Simulation summary

## L12 YPd3 in Pm-3m
PBEsol with the coupling to phonons results
Sommerfeld constant γ: 6.98 mJ/(mol K²)
expt.: Sommerfeld coefficient = 3.5 mJ/(mol K²)

## Bi₂Pd in Pa3̄
PBEsol with the coupling to phonons results
Sommerfeld constant γ: 3.87 mJ/(mol K²)
expt.: Bi2Pd (I4/mmm): Sommerfeld coefficient = 7.38 mJ/(mol K²) (at a low temperature, by relaxation calorimetry, on a single crystal)

## B1 ZrN
PBEsol with the coupling to phonons results
Sommerfeld constant γ: 2.58 mJ/(mol K²)
expt.: Sommerfeld coefficient = 2.66 mJ/(mol K²) (nearly stoichiometric composition)

## pyrite-type OsO₂
PBEsol with the coupling to phonons results
Sommerfeld constant γ: 4.75 mJ/(mol K²)
expt.: OsO2 (P42/mnm): Sommerfeld coefficient = 6.09 mJ/(mol K²) (roughly, from the heat capacity)

## WC-type MoC
PBEsol with the coupling to phonons results
Sommerfeld constant γ: 1.13 mJ/(mol K²)
expt.: MoC (phase not stated): Sommerfeld coefficient = 4.4 mJ/(mol K²) (nearly stoichiometric, composition closest to 1:1)

## rock-salt ScS in Fm3̄m
PBEsol with the coupling to phonons results
Sommerfeld constant γ: 4.09 mJ/(mol K²)
expt.: Sommerfeld coefficient = 5.16 mJ/(mol K²) (below 9 K, from the specific heat, on a polycrystal)

## rock-salt TiN
PBEsol with the coupling to phonons results
Sommerfeld constant γ: 3.14 mJ/(mol K²)
expt.: Sommerfeld coefficient = 2.5 mJ/(mol K²) (low-temperature specific heat)

## rock-salt HfC in Fm3̄m
PBEsol with the coupling to phonons results
Sommerfeld constant γ: 0.80 mJ/(mol K²)
expt.: Sommerfeld coefficient = 0.75 mJ/(mol K²) (nearly stoichiometric, composition closest to 1:1)

## AlLa in Cmcm
PBEsol with the coupling to phonons results
Sommerfeld constant γ: 2.36 mJ/(mol K²)
expt.: Sommerfeld coefficient = 2 mJ/(mol K²) (from the low-temperature heat capacity, on a single crystal)

## B1 TiC
PBEsol with the coupling to phonons results
Sommerfeld constant γ: 0.82 mJ/(mol K²)
expt.: Sommerfeld coefficient = 0.51 mJ/(mol K²) (B1 (NaCl type))

## WC-type NbN
PBEsol with the coupling to phonons results
Sommerfeld constant γ: 0.60 mJ/(mol K²)
expt.: NbN (phase not stated): Sommerfeld coefficient = 2.6 mJ/(mol K²) (low-temperature specific heat)

## BaSn5 in P6/mmm
PBEsol with the coupling to phonons results
Sommerfeld constant γ: 11.26 mJ/(mol K²)
expt.: Sommerfeld coefficient = 10.8 mJ/(mol K²) (roughly, down to 0.4 K, by relaxation calorimetry, on a single crystal)

## rock-salt TaC
PBEsol with the coupling to phonons results
Sommerfeld constant γ: 2.55 mJ/(mol K²)
expt.: Sommerfeld coefficient = 3.1 mJ/(mol K²) (from the normal state's heat capacity, on a pressed powder)